DFT results

tetragonal KBrF4 (space group I4/mcm) was studied in DFT (PBEsol), where its lattice constant a equals 6.171 Å, its lattice constant c equals 11.11 Å, its density equals 3.061 g/cm³ and its mean distance to the nearest neighbour equals 2.055 Å. In experiments on it, a = 6.174, c = 11.103 Å (diffraction).
cubic Na2S was studied in hybrid DFT (HSE06), where its theoretical smallest direct gap equals 3.550 eV.
Within PET-OMAD-S (machine-learned potential), sphalerite (ZnS) is found to have a volume of 19 Å³ per atom. Experimentally, it has a volume of 19.78 Å³/atom (diffraction).
Within DFT (r2SCAN), MnReI2Cl4 (space group C2) is found to have a magnetisation μ0M in r2SCAN of 0.00 T.
KCuSe (space group P63/mmc) was studied in hybrid DFT (HSE06), where its theoretical least direct gap equals 1.35 eV.
Bi2Sn2Te2S3 (space group P-3m1) (orbitals: Bi S Sn Te) was studied in r²SCAN+rVV10, where its exfoliation energy equals 18.6 meV/Å², its share of Bi s at the top of a free layer's filled states equals 4 %, its share of Bi p at the top of a free layer's filled states equals 3 %, its share of S s at the top of a free layer's filled states equals 1 %, its share of S p at the top of a free layer's filled states equals 43 % and its share of Sn s at the top of a free layer's filled states equals 24 %.
Within DFT (r2SCAN), Ca3Pt4In4 (space group I-43m) is found to have a density of 8.46 g/cm³, an energy above competing phases of 170 meV/atom, a cohesive energy of 4.23 eV/atom and a states at Fermi level of 0.31 per eV per atom.
orthorhombic SiH2Se (space group Pnna) was studied in r²SCAN+D4, where its net moment equals 0.0 μB per atom.
orthorhombic RaHgTeS (space group Cmc21) was studied in vdW-DF-cx, where its net moment equals 0.0 μB per atom.
Within DFT (PBE), the (010) surface of Hf3ZrO8 (space group Immm) (10.3 Å film) is found to have a surface energy of 1.1 J/m².
SrPbTi2O6 (space group P4/mmm) was studied in MACE-MPA-0+D3(BJ) (machine-learned potential), where its volume equals 12 Å³ per atom.
Within DFT (r2SCAN), KDyTi2O6 (space group Pmc21) (remark: without LO-TO splitting) is found to have a top optical phonon of 826 cm⁻¹.
BaPtAs (space group P213) was studied in DFT (r2SCAN), where its volume equals 26 Å³ per atom.
monoclinic FeCrBr4 (space group Pc) was studied in r²SCAN+U+rVV10, where its theoretical least direct gap equals 1.12 eV.
orthorhombic Na2Ni3Se4 (space group Fddd) was studied in hybrid DFT (HSE06), where its theoretical least direct gap equals 1.49 eV.
Within DFT (r2SCAN), EuAc3O4S2 (space group P3m1) is found to have a density of 7.59 g/cm³, an energy above competing phases of 31 meV/atom and a cohesive energy of 6.24 eV/atom.
Within DFT (r2SCAN), Cs2KNaTe2 (space group Cmcm) is found to have a density of 3.41 g/cm³, an energy above competing phases of 73 meV/atom and a cohesive energy of 2.49 eV/atom.
Within DFT-LDA, antifluorite K2Se (space group Fm-3m) is found to have a volume of 34 Å³ per atom. As measured, it has a volume of 37.69 Å³/atom (diffraction).
Within DFT (r2SCAN), tetragonal CrZr2NbN4 (space group P4/mmm) is found to have a density of 7.12 g/cm³, an energy above competing phases of 104 meV/atom, a cohesive energy of 6.47 eV/atom and a states at Fermi level of 0.37 per eV per atom.
monoclinic LiTaPt2 (space group Cm) was studied in DFT (r2SCAN), where its volume equals 15 Å³ per atom.
Rb3YF6 (space group Fm-3m) was studied in hybrid DFT (HSE06), where its theoretical band gap equals 7.9 eV.
Within r²SCAN+rVV10, tetragonal Cd5Te4Cl2 (space group P42/nmc) is found to have a volume of 32 Å³ per atom.
Within DFT (r2SCAN), CdFe2S4 (space group I-42m) is found to have a volume of 22 Å³ per atom.
Within DFT (PBE), CeMnO3 perovskite (space group Pnma) is found to have a density of 6.59 g/cm³, an energy above competing phases of 60 meV/atom, a cohesive energy of 6.09 eV/atom and a states at Fermi level of 0.95 per eV per atom.